Computed values

| compound | symmetry | functional | estimated Stokes shift of Ce³⁺ [eV] | estimated width of each of Ce³⁺'s two emission bands at 300 K [meV] |
|---|---|---|---|---|
| cubic Cs2RbYBr6 | Fm-3m | an estimate of Ce³⁺'s light (r2SCAN+U ΔSCF and a learned potential's force constants) | 0.10 | 119 |
| trigonal Ca3Al3SbSi2O14 | P321 | an estimate of Ce³⁺'s light (r2SCAN+U ΔSCF and a learned potential's force constants) | 0.43 | 266 |
| tetragonal BaY2SiO3N2 | I4cm | an estimate of Ce³⁺'s light (PBEsol ΔSCF and a learned potential's force constants) | 0.27 | 220 |
| trigonal Ca2YB2N4Cl | P-3m1 | an estimate of Ce³⁺'s light (PBEsol ΔSCF and a learned potential's force constants) | 0.24 | 218 |
| vimsite (calcium metaborate dihydrate) | - | an estimate of Ce³⁺'s light (PBEsol ΔSCF and a learned potential's force constants) | 0.18 | 183 |
| CaMgPO3N | Pnma | an estimate of Ce³⁺'s light (PBEsol ΔSCF and a learned potential's force constants) | 0.23 | 204 |